Calculations on rubidium zinc scandium fluoride (RbZnScF6) (space group Imma) with DFT (r2SCAN) yield a calculated band-gap energy of 5.4 eV. With DFT (r2SCAN), we obtain for intermetallic VFe3Co2 (space group C2/m) a volume per atom of 12 A^3/atom. With DFT (r2SCAN), we obtain for LaNi3Rh2 (space group P6/mmm) a largest atomic magnetic moment of 0.71 μB, a μ0M of 0.37 T, an unsigned degree of spin polarisation at EF of 40 % and an energy advantage of parallel spin alignment over the best alternative arrangement of 21 meV per magnetic atom. Calculations on PuLaH2Cl4 (space group P-6m2) with r²SCAN+rVV10 yield an energy separation to the next valence band of the same spin of 0.00 eV. With DFT (r2SCAN), we obtain for the AlSb(001)/K interface an energy per unit interface area of -0.665 J m⁻². With DFT (r2SCAN), we obtain for Ca2Na5SF2 (space group P-3m1) a mass density of 1.59 g/cc, a decomposition energy ΔEd (compound minus competing phases) of 91 meV per atom and a DOS(EF) of 0.27 per eV per atom. With DFT (r2SCAN), we obtain for 1T-ZrTe2 (space group P-3m1) a signed spin polarisation of the current (majority +, minority −) of 0.00 %, a lowest Drude plasma frequency in any crystal direction of 0.50 eV, an ωp (maximum over directions) of 1.49 eV, a product of bulk resistivity and electron mean free path of 126.0 10⁻¹⁶ Ω m², a (ρλ)_min (best transport axis) of 92.5 10⁻¹⁶ Ω m² and a product of bulk resistivity and mean free path along the least favourable axis of 457.5 10⁻¹⁶ Ω m². Calculations on intermetallic RhCo3Ni2 (space group Amm2) with DFT-PBEsol yield a net magnetization of 1.2 μB/atom. With DFT (r2SCAN), we obtain for intermetallic SrMg2In6 (space group Immm) an unscreened intraband plasma energy of 4.11 eV, a lowest of the three principal unscreened plasma energies of 3.12 eV, a lowest plasmon energy of 11.14 eV, a −ε′/ε″ (633 nm) of 0.16, an αs (opaque sample) of 37 % and a luminous transmittance of a 10 nm thick film of 14 %. Calculations on positive charge carriers (holes) in ordered Bi2Se2.5S0.5 (space group C2/m) with HSE06 + spin-orbit coupling yield a maximum power factor divided by relaxation time at 300 K of 16 ×10¹⁰ W/(m K² s), a maximum power factor divided by relaxation time at 600 K of 28 ×10¹⁰ W/(m K² s) and a maximum power factor divided by relaxation time at 900 K of 33 ×10¹⁰ W/(m K² s). Calculations on Fm-3m PbF2(110) on top of Cmcm SnSe(010) with r²SCAN+rVV10 yield a work of interfacial separation of 0.33 J m⁻², a shortest nearest-neighbor distance across the interface of 3.08 Å and an interfacial dipole energy of -0.16 eV. Calculations on RbZnIn2Br5 (space group I4/mcm) with r²SCAN + spin-orbit coupling yield an energy separation of the spin-split valence bands of 0.00 meV, a valence-band spin-splitting coefficient α of 0.00 eV Å, a SOC-induced conduction-band spin splitting of 0.00 meV and a spin-splitting parameter α of the conduction band of 0.00 eV Å. Calculations on sodium manganese chloride (Na2Mn3Cl8) (space group R-3m) with r²SCAN+U yield a B0 of 27 GPa. With r²SCAN+rVV10, we obtain for B8 manganous oxide an E_f of -1.8 eV/atom. When MnO (manganosite, Fm-3m) is measured, the formation enthalpy is -385.22 kJ/mol (298 K, calorimetry). With DFT (r2SCAN), we obtain for LaRuIrGa2 (space group I-4m2) a worst-axis resistivity scaling figure of merit ρ0 × λ of 34.9 ×10⁻¹⁶ Ω m². Calculations on zirconium molybdenum palladium silicide (Zr3MoPd2Si3) (space group Amm2) with HSEsol yield a calculated band-gap energy of 0.0 eV. With DFT (r2SCAN), we obtain for intermetallic Nb4MoMn (space group P4/mmm) a principal EFG component Vzz at the Mo site of 1.58 ×10²¹ V/m², an asymmetry parameter η of the Mo EFG tensor of 0.00, an absolute value of the nuclear quadrupole coupling constant of molybdenum of 0.842 MHz, a frequency of the uppermost Mo NQR line of 0.253 MHz, a principal EFG component Vzz at the Mn site of -2.80 ×10²¹ V/m² and an asymmetry parameter η of the Mn EFG tensor of 0.00. With DFT (r2SCAN), we obtain for AlZr4PN2 (space group P-6m2) a reflectance at a wavelength of 450 nm of 58 %, a reflectance at a wavelength of 550 nm of 53 %, a reflectance at a wavelength of 633 nm of 52 % and a reflectance at a wavelength of 650 nm of 52 %. Calculations on cubic strontium tin oxide with DFT (r2SCAN) yield a wavenumber ν̃ of the most intense IR line of 703 1/cm, an intensity of the strongest IR band of 1666 km/mol, a total infrared intensity of 3749 km/mol and a highest longitudinal-optic (LO) polar mode frequency of 796 1/cm. Calculations on a (100)-oriented intermetallic SrMgAu5 surface (space group I-4m2) (3.6 Å thick) with rev-vdW-DF2 yield a work function of 5.1 eV. With DFT (r2SCAN), we obtain for La3GaO (space group P4/mmm) a N(EF) of 0.92 per eV per atom. With DFT (r2SCAN), we obtain for copper manganese telluride (Cu2MnTe4) (space group Imma) a Drude plasma energy ħΩ_p of 3.78 eV, a Fermi-surface rms average of vF of 4.70 ×10⁵ m/s, a ρλ of 17.1 ×10⁻¹⁶ Ω m², a plasma frequency along the direction where it is lowest of 3.65 eV, a maximum plasma energy ħω_p of 3.94 eV and a ρ0λ along the best axis of 16.2 ×10⁻¹⁶ Ω m². Calculations on tantalum molybdenum niobium carbide (Ta9MoNb2C6) (space group P3m1) (middle dopant–dopant configuration) with DFT-PBEsol (remark: doubtful: the reference from which the result counts may be unsound) yield an energy change ΔE on forming the pair from isolated defects of -0.082 eV. With r²SCAN and HSE06, we obtain for Li3FeN2 (lithium nitridoferrate(III)) (space group Ibam) an εs of 11. Calculations on PbGaO4B (space group Pnma) with hybrid DFT (HSE06) yield a volume per atom of 12 A^3/atom. In experiments on it, the volume is 12.14 Å³/atom (299 K, diffraction). Calculations on Mn2CeGeN (space group Cmcm) with DFT (r2SCAN) yield an E_f of -0.9 eV/atom. With PET-OMAD-S (machine-learned potential), we obtain for NbW2 (space group Fd-3m) (on the lattice of ZrW2) a longitudinal wave velocity of the polycrystalline aggregate of 4.658 km s⁻¹, a polycrystalline shear wave velocity of 2.343 km s⁻¹ and a Debye temperature derived from elastic moduli of 297.6 K. Calculations on a S-for-F substitution in rutile magnesium difluoride (space group P4_2/mnm) with r²SCAN with HSE06 band edges (remark: further charges may be stable) yield an E_ZPL (hole capture, initial charge -1) of 5.70 eV and a mean phonon energy Eph for capture of a hole by the -1 charge state of 58 meV. Calculations on CaLaN (space group P3m1) with r²SCAN+rVV10 yield an average Bader charge of Ca of 1.24 e, an average Bader charge of La of 0.69 e and an average Bader charge of N of -1.92 e. With DFT (r2SCAN), we obtain for VNi3Pt3 (space group P63/m) an unsigned on-site spin magnetic moment (V, w/ SOC) of 0.41 μB, an unsigned on-site spin magnetic moment (Ni, w/ SOC) of 0.75 μB, an unsigned on-site spin magnetic moment (Pt, w/ SOC) of 0.15 μB and a total spin moment (SOC included) of 2.03 μB per formula unit. Calculations on potassium barium bismuth oxide (KBa4Bi3O) (space group I4/mcm) with r²SCAN+rVV10 yield a heat capacity per unit mass at constant volume and 298 K of 0.177 J g⁻¹ K⁻¹. With r²SCAN+rVV10, we obtain for cesium sodium mercury sulfide (CsNaHgS2) (space group Cmme) an elastic shear modulus of 10.2 GPa, a modulus of elasticity of 26.1 GPa, a Poisson's ratio of 0.28, a mass density of 4.73 g/cc, a bulk modulus (K) of 19.7 GPa and a universal anisotropic index of 0.36.